First-principles data

HSE06 hybrid DFT run on K3Rb2AuO2Te (#115) finished: volume per atom = 32 Å^3/atom
r2SCAN meta-GGA run on KNdSe2 (#166) finished: volume per atom = 31 Å^3/atom
r2SCAN meta-GGA run on Sc3Al3C2O5 (P63/mmc) finished: volume per atom = 11 Å^3/atom
r²SCAN+rVV10 run on NaLi2AcBi2 (#164) finished: volume per atom = 27 Å^3/atom
r²SCAN+U run on Ce6OsBr10 (P-1) finished: volume per atom = 36 Å^3/atom
r2SCAN meta-GGA run on Rb2CaSe2O8 (#166), -1.5% (0001) biaxial strain finished: volume per atom = 15 Å^3/atom
SevenNet-0 (machine-learned potential) run on RuPtO4 (#65), +1.2% (001) biaxial strain finished: volume per atom = 11 Å^3/atom
r2SCAN meta-GGA run on NiTeSe (#31) finished: volume per atom = 21 Å^3/atom
PET-OMAD-S (machine-learned potential) run on ScCu2Zn (#123), P4/mmm configuration, 67% heteroatomic pairs finished: volume per atom = 15 Å^3/atom
r2SCAN meta-GGA run on Y2Pt2In (#127) finished: volume per atom = 22 Å^3/atom
HSE06 hybrid DFT run on ferroelectric orthorhombic ZrO2, +1.5% (010) biaxial strain finished: volume per atom = 12 Å^3/atom [expt.: unstrained ZrO2 (Pca21): volume 11.28 Å³/atom (diffraction)]
r2SCAN meta-GGA run on BaScO3 (Pm-3m) finished: volume per atom = 15 Å^3/atom
r²SCAN+rVV10 run on LaB3O6 (#15) finished: volume per atom = 10 Å^3/atom [expt.: volume 10.60 Å³/atom (diffraction)]
r2SCAN meta-GGA run on YFe2CP (#63) finished: volume per atom = 13 Å^3/atom
GGA-PBEsol run on Li2HgSiSSe3 (#8) finished: volume per atom = 23 Å^3/atom
r²SCAN+SOC run on YZr2N3 (#139), -0.5% (001) biaxial strain finished: volume per atom = 13 Å^3/atom
r²SCAN+rVV10 run on Tl2ZrBr5F (I4mm) finished: volume per atom = 30 Å^3/atom
r2SCAN meta-GGA run on NiPtCuAl3 (Pmm2), at 5 GPa finished: volume per atom = 15 Å^3/atom
r2SCAN meta-GGA run on Ta2WRe (#225) finished: volume per atom = 16 Å^3/atom
r2SCAN meta-GGA run on NaCaYH6 (#174) finished: volume per atom = 11 Å^3/atom
SevenNet-l3i5 (machine-learned potential) run on LaZrN2 (R-3m) finished: volume per atom = 15 Å^3/atom
r2SCAN meta-GGA run on Sc12Ni6Ga (#204) finished: volume per atom = 19 Å^3/atom
r2SCAN meta-GGA run on Nd2Zr3N3 (#85) finished: volume per atom = 18 Å^3/atom
r²SCAN+rVV10 run on CaGaAlSe4 (Ama2) finished: volume per atom = 25 Å^3/atom
r2SCAN meta-GGA run on CaFeSn3 (#107) finished: volume per atom = 25 Å^3/atom
r²SCAN+U run on VO(H2PO4)2 (#130) finished: volume per atom = 10 Å^3/atom [expt.: volume 9.98 Å³/atom (diffraction)]
SOGGA run on CuAlCl4 (#82) finished: volume per atom = 24 Å^3/atom [expt.: CuAlCl4 (Pna21): volume 25.06 Å³/atom (293 K, diffraction)]
SevenNet-0 (machine-learned potential) run on SrPbHf2O6 (#123) finished: volume per atom = 14 Å^3/atom
MEAM (force field) run on B2 CoFe (Pm-3m), -2.4% biaxial strain in the (110) plane finished: volume per atom = 11 Å^3/atom [expt.: unstrained CoFe (Pm-3m): volume 11.66 Å³/atom (diffraction)]
GGA-PBEsol run on Zn2GeSiAs4 (P1) finished: volume per atom = 22 Å^3/atom
r²SCAN+D3(BJ) run on La4H8Br3Cl (#6) finished: volume per atom = 18 Å^3/atom
HSE06 hybrid DFT run on ScNiCuAl (#216) finished: volume per atom = 14 Å^3/atom